tetragonal K2Au (space group I4/mmm, tetragonal), wavelength: 633, thickness: 10 by PBE, from the optical spectrum → Drude plasma frequency 1.89 eV
ilmenite-type LiTaO3 by HSE → calculated direct band gap 6.11 eV; vs experiment: LiTaO3 (R3c): smallest direct gap 4.9 eV (298 K)
tetragonal V3Ni4Sb4 (space group I-42m, tetragonal) by r2SCAN+rVV10 (remark: the magnetic order is undecided) → maximum magnetic moment on an individual atom 1.67 Bohr magnetons, saturation magnetization 0.00 T, magnitude of the spin polarization at the Fermi level 0.0 %, FM stabilisation energy against the most favourable competing order -1 meV per magnetic atom
trigonal CrHfTaO6 (space group P312, trigonal) by GGA-PBE → enthalpy of formation -2.8 eV per atom
anatase-type SnO2 (space group I4_1/amd, tetragonal) by r²SCAN → atomic volume 14 Å³/atom; vs experiment: SnO2 (P42/mnm): volume 11.92 Å³/atom (diffraction)
CuSb2GaTe5 (space group P3m1), Bi substituting for Te (site 5 of 5), 1 in 20 by PBE+D3(BJ) → substitution energy E_sub 0.3 eV
tetragonal Na3Pd2Hg3 (space group I-42d, tetragonal) by r²SCAN → calculated band-gap energy 0.0 eV
tetragonal K4OBr2 (space group I4/mmm, tetragonal) by vdW-DF-cx → calculated density 2.53 g/cc, energy relative to competing phases 0 meV atom⁻¹